| Compound | Space group | Case | Theory | Result | lab value |
|---|---|---|---|---|---|
| cupromolybdite (Mo2Cu3O9) | - | - | harmonic phonons (r2SCAN+U, with PBEsol+U's Born charges) | r2SCAN+U top-to-bottom frequency ratio of the first phonon gap (1 if gapless) 1.16; E_ZPE (r²SCAN+U) 67.9 meV atom⁻¹; lattice vibrational entropy at 298 K from r²SCAN+U harmonic phonons 316 J/(mol K); harmonic lattice specific heat at T = 298 K at the r²SCAN+U level 265 J/(mol K) | - |
| TiAl2BeO6 | Pnma, #62 | - | r2SCAN+U, harmonic | r2SCAN+U top-to-bottom frequency ratio of the first phonon gap (1 if gapless) 1; E_ZPE (r²SCAN+U) 92.7 meV atom⁻¹; lattice vibrational entropy at 298 K from r²SCAN+U harmonic phonons 109 J/(mol K) | - |
| Ni2SiO4 | Fd-3m | - | harmonic phonons (r2SCAN+U, with PBEsol+U's Born charges) | r2SCAN+U top-to-bottom frequency ratio of the first phonon gap (1 if gapless) 1.03; E_ZPE (r²SCAN+U) 81.8 meV atom⁻¹; lattice vibrational entropy at 298 K from r²SCAN+U harmonic phonons 100.8 J/(mol K); harmonic lattice specific heat at T = 298 K at the r²SCAN+U level 120.4 J/(mol K) | heat capacity = 120.8 J/(mol K) (298.15 K, evaluated compilation); Ni2SiO4 (olivine, Pnma): standard entropy = 128 J/(mol K) (298 K, adiabatic calorimetry) |
| Cr2CuO4 | I41/amd, #141 | - | r2SCAN+U, harmonic | r2SCAN+U top-to-bottom frequency ratio of the first phonon gap (1 if gapless) 1; E_ZPE (r²SCAN+U) 72.9 meV atom⁻¹; lattice vibrational entropy at 298 K from r²SCAN+U harmonic phonons 114.8 J/(mol K) | standard entropy = 130.5 J/(mol K) (tetragonal, 298 K) |
| VMnCuO4 | Cmcm, #63 | element: Cu | harmonic phonons (r2SCAN+U, with PBEsol+U's Born charges) | r2SCAN+U top-to-bottom frequency ratio of the first phonon gap (1 if gapless) 1.46; E_ZPE (r²SCAN+U) 62.5 meV atom⁻¹; lattice vibrational entropy at 298 K from r²SCAN+U harmonic phonons 162.4 J/(mol K); harmonic lattice specific heat at T = 298 K at the r²SCAN+U level 136.5 J/(mol K); r2SCAN+U copper phonon band center 104 cm⁻¹; ⟨F⟩_Cu (r2SCAN+U) 69 N/m | - |
| LiTiHAs2O8 | Pc, #7 | element: O | r2SCAN+U, harmonic | r2SCAN+U top-to-bottom frequency ratio of the first phonon gap (1 if gapless) 1.34; E_ZPE (r²SCAN+U) 93.1 meV atom⁻¹; lattice vibrational entropy at 298 K from r²SCAN+U harmonic phonons 218 J/(mol K); r2SCAN+U oxygen phonon band center 460 cm⁻¹; ⟨F⟩_O (r2SCAN+U) 289 N/m; one-dimensional root-mean-square displacement of oxygen at 0 K from r2SCAN+U 0.0626 Å | - |